Simulation summary

When YGaO2Te [P4mm] is calculated with SevenNet-0 (machine-learned potential), the volume is 19.5 Å³/atom.
Experiment gives ZrN (Fm-3m) a volume of 11.99 Å³/atom (diffraction). We ran DFT (r2SCAN) on ZrN [P63/mmc] and found that its volume is 12.3 Å³/atom.
We ran DFT (r2SCAN) on AgNaSiF6 [P312] and found that its volume is 13.6 Å³/atom.
When Pd2C [I4/mcm] is calculated with DFT (r2SCAN) (remark: doubtful), the volume is 12.4 Å³/atom.
We ran DFT (PBEsol) on CoNi3Ge2 [P3m1] and found that its volume is 11.3 Å³/atom.
We ran DFT (r2SCAN) on SnNbTa [I4mm] and found that its volume is 19.1 Å³/atom.
We ran DFT (LDA) on CaCu2O3 [Cmmm] and found that its volume is 11.3 Å³/atom.
We ran hybrid DFT (HSE06) on GaAlBSb3 [Cm] (P1 order with 57% unlike pairs) and found that its volume is 25.0 Å³/atom.
In experiments on unstrained Co3Ti (Pm-3m), the volume is 11.80 Å³/atom (diffraction). When L12 Co3Ti (+0.75% biaxial strain in the (001) plane) is calculated with DFT (PBEsol), the volume is 11.2 Å³/atom.
We ran r²SCAN+rVV10 on La3GeS6 [Cmc21] and found that its volume is 26.4 Å³/atom.
We ran DFT (r2SCAN) on Na2TiSb2S6 [C2/m] and found that its volume is 23.0 Å³/atom.
We ran DFT (r2SCAN) on FrPbF3 [R3c] and found that its volume is 22.7 Å³/atom.